{"compound": "perovskite TiYO3", "space_group": "Pnma, no. 62", "method": "DFT (PBE)", "spin moment of Ti [μB]": 0.63, "experiment": "ordered moment = 0.753 μB (for Ti, 2 K, neutron powder diffraction)"}
{"compound": "L10 RhTi", "method": "r2SCAN+D3", "spin moment of Ti [μB]": 0.26}